Experiment gives Na3PO4 (tetragonal, P-421c) a standard entropy of 173.8 J/(mol K) (298 K). a learned potential, harmonic, on a structure that the potential relaxed and DFT didn't predicts that Na3PO4 [Pnma] has an upper-to-lower edge frequency ratio of the lowest phonon band gap (machine-learning potential, 1 if no gap) of 1.27, a MLIP zero-point energy E_ZPE of 75.4 meV per atom and a vibrational contribution to the entropy at T = 298 K (ML potential) of 164.0 J/(mol K).
a learned potential, harmonic, on a structure that the potential relaxed and DFT didn't predicts that alpha-NaCoO2 has an upper-to-lower edge frequency ratio of the lowest phonon band gap (machine-learning potential, 1 if no gap) of 1.07, a MLIP zero-point energy E_ZPE of 75.9 meV per atom and a vibrational contribution to the entropy at T = 298 K (ML potential) of 57.2 J/(mol K).
PET-OMAD, harmonic, on a structure that the potential relaxed and DFT didn't predicts that Ca2ZnSi3 [Imm2] has an upper-to-lower edge frequency ratio of the lowest phonon band gap (machine-learning potential, 1 if no gap) of 1.11, a MLIP zero-point energy E_ZPE of 39.9 meV per atom and a vibrational contribution to the entropy at T = 298 K (ML potential) of 172.8 J/(mol K).
a learned potential, harmonic, on a structure that the potential relaxed and DFT didn't predicts that intermetallic Na2Mg5Cu4 [I4/mmm] (element: Na) has an upper-to-lower edge frequency ratio of the lowest phonon band gap (machine-learning potential, 1 if no gap) of 1, a MLIP zero-point energy E_ZPE of 29.0 meV per atom, a vibrational contribution to the entropy at T = 298 K (ML potential) of 395 J/(mol K) and a Na-projected average phonon frequency ⟨ω⟩ (ML potential) of 118 cm⁻¹.
a learned potential, harmonic, on a structure that the potential relaxed and DFT didn't gives intermetallic Ba2AgAuPb6 [Amm2] (element: Ba) an upper-to-lower edge frequency ratio of the lowest phonon band gap (machine-learning potential, 1 if no gap) of 1.12, a MLIP zero-point energy E_ZPE of 13.2 meV per atom, a vibrational contribution to the entropy at T = 298 K (ML potential) of 553 J/(mol K), a Ba-projected average phonon frequency ⟨ω⟩ (ML potential) of 58 cm⁻¹ and a √⟨u²⟩ per Cartesian direction for Ba at T = 298 K (machine-learned force field) of 0.155 Å.
PET-MAD, harmonic (on a structure that the potential relaxed and DFT didn't) gives potassium lithium hafnium selenide (KLiHfSe3) [Cmcm] an upper-to-lower edge frequency ratio of the lowest phonon band gap (machine-learning potential, 1 if no gap) of 1.73, a MLIP zero-point energy E_ZPE of 31.6 meV per atom, a vibrational contribution to the entropy at T = 298 K (ML potential) of 217.2 J/(mol K) and a MLIP harmonic C_V(298 K) of 138.6 J/(mol K).
a learned potential, harmonic, on a structure that the potential relaxed and DFT didn't predicts that intermetallic HfRuSn [P-62m] (element: Sn) has an upper-to-lower edge frequency ratio of the lowest phonon band gap (machine-learning potential, 1 if no gap) of 1, a MLIP zero-point energy E_ZPE of 26.9 meV per atom, a vibrational contribution to the entropy at T = 298 K (ML potential) of 108.6 J/(mol K), a Sn-projected average phonon frequency ⟨ω⟩ (ML potential) of 156 cm⁻¹ and a √⟨u²⟩ per Cartesian direction for Sn at T = 298 K (machine-learned force field) of 0.066 Å.
PET-OMat, harmonic, on a structure that the potential relaxed and DFT didn't gives gadolinium scandium rhenium hydride (GdScReH6) [F-43m] (element: H) an upper-to-lower edge frequency ratio of the lowest phonon band gap (machine-learning potential, 1 if no gap) of 1.38, a MLIP zero-point energy E_ZPE of 121.3 meV per atom, a vibrational contribution to the entropy at T = 298 K (ML potential) of 164.7 J/(mol K), a H-projected average phonon frequency ⟨ω⟩ (ML potential) of 919 cm⁻¹, a mean force constant ⟨F⟩ of hydrogen calculated with a machine-learning interatomic potential of 67 N/m and a √⟨u²⟩ per Cartesian direction for H at T = 0 K (machine-learned force field) of 0.1678 Å.
PET-OMAD, harmonic (on a structure that the potential relaxed and DFT didn't) predicts that Ti2TaH2 [I4/mmm] (element: Ta) has an upper-to-lower edge frequency ratio of the lowest phonon band gap (machine-learning potential, 1 if no gap) of 3.56, a MLIP zero-point energy E_ZPE of 111.6 meV per atom, a vibrational contribution to the entropy at T = 298 K (ML potential) of 101.0 J/(mol K), a MLIP harmonic C_V(298 K) of 74.5 J/(mol K) and a Ta-projected average phonon frequency ⟨ω⟩ (ML potential) of 110 cm⁻¹.
PET-MAD, harmonic (on a structure that the potential relaxed and DFT didn't) predicts that Tl2BaTe2 [P-3m1] (element: Ba) has an upper-to-lower edge frequency ratio of the lowest phonon band gap (machine-learning potential, 1 if no gap) of 1, a MLIP zero-point energy E_ZPE of 12.3 meV per atom, a vibrational contribution to the entropy at T = 298 K (ML potential) of 283.5 J/(mol K), a MLIP harmonic C_V(298 K) of 123.5 J/(mol K), a Ba-projected average phonon frequency ⟨ω⟩ (ML potential) of 80 cm⁻¹ and a √⟨u²⟩ per Cartesian direction for Ba at T = 298 K (machine-learned force field) of 0.144 Å.
a learned potential, harmonic, on a structure that the potential relaxed and DFT didn't gives calcium aluminum fluoride (CaAlF5) [Pnma] an upper-to-lower edge frequency ratio of the lowest phonon band gap (machine-learning potential, 1 if no gap) of 1, a MLIP zero-point energy E_ZPE of 61.6 meV per atom and a vibrational contribution to the entropy at T = 298 K (ML potential) of 145.6 J/(mol K).
PET-OMAD, harmonic (on a structure that the potential relaxed and DFT didn't) gives silver bismuth telluride (AgBiTe2) [R-3m] (element: Ag) an upper-to-lower edge frequency ratio of the lowest phonon band gap (machine-learning potential, 1 if no gap) of 1, a MLIP zero-point energy E_ZPE of 14.0 meV per atom, a vibrational contribution to the entropy at T = 298 K (ML potential) of 210.4 J/(mol K), a MLIP harmonic C_V(298 K) of 98.4 J/(mol K), an Ag-projected average phonon frequency ⟨ω⟩ (ML potential) of 69 cm⁻¹ and a √⟨u²⟩ per Cartesian direction for Ag at T = 298 K (machine-learned force field) of 0.156 Å.
When Li2WO4 (hexagonal, R-3) is measured, the standard entropy is 113 J/(mol K) (298 K). a learned potential, harmonic, on a structure that the potential relaxed and DFT didn't gives lithium tungsten oxide (Li2WO4) [P2_1/c] an upper-to-lower edge frequency ratio of the lowest phonon band gap (machine-learning potential, 1 if no gap) of 1.1, a MLIP zero-point energy E_ZPE of 75.5 meV per atom and a vibrational contribution to the entropy at T = 298 K (ML potential) of 119.7 J/(mol K).
PET-MAD, harmonic (on a structure that the potential relaxed and DFT didn't) gives copper sulfide (Cu7S8) [R-3m] an upper-to-lower edge frequency ratio of the lowest phonon band gap (machine-learning potential, 1 if no gap) of 1.05, a MLIP zero-point energy E_ZPE of 37.1 meV per atom, a vibrational contribution to the entropy at T = 298 K (ML potential) of 492 J/(mol K) and a MLIP harmonic C_V(298 K) of 339 J/(mol K).
a learned potential, harmonic, on a structure that the potential relaxed and DFT didn't predicts that ruthenium rhodium antimonide (RuRhSb2) [P2_1/m] (element: Sb) has an upper-to-lower edge frequency ratio of the lowest phonon band gap (machine-learning potential, 1 if no gap) of 1, a MLIP zero-point energy E_ZPE of 30.1 meV per atom, a vibrational contribution to the entropy at T = 298 K (ML potential) of 134.0 J/(mol K), a Sb-projected average phonon frequency ⟨ω⟩ (ML potential) of 158 cm⁻¹ and a √⟨u²⟩ per Cartesian direction for Sb at T = 298 K (machine-learned force field) of 0.065 Å.
Measurements on Ca2SiO4 (P21/c) find a standard entropy of 127.6 J/(mol K) (298.15 K, evaluated compilation). a learned potential, harmonic, on a structure that the potential relaxed and DFT didn't gives Ca2SiO4 [Pna2_1] an upper-to-lower edge frequency ratio of the lowest phonon band gap (machine-learning potential, 1 if no gap) of 1.08, a MLIP zero-point energy E_ZPE of 77.3 meV per atom and a vibrational contribution to the entropy at T = 298 K (ML potential) of 125.3 J/(mol K).